Simulation summary

formula	space group	experiment	theory	remark	result
Ac₂I₃N	P1̄, no. 2	-	G0W0 with the Bethe-Salpeter equation (from r2SCAN)	-	theoretical optical bandgap at the G0W0/BSE level 3.95 eV; energy of the lowest-lying direct excitonic state at the G₀W₀+BSE level 3.99 eV; theoretical exciton binding energy E_b accounted for in the optical band gap 0.43 eV
K₂Te₂Zn	Ibam, no. 72	band gap = 3.0 eV (powder, optical)	G0W0 with the Bethe-Salpeter equation (from r2SCAN)	estimated for the indirect exciton, with the direct one at 3.12 eV	theoretical optical bandgap at the G0W0/BSE level 2.99 eV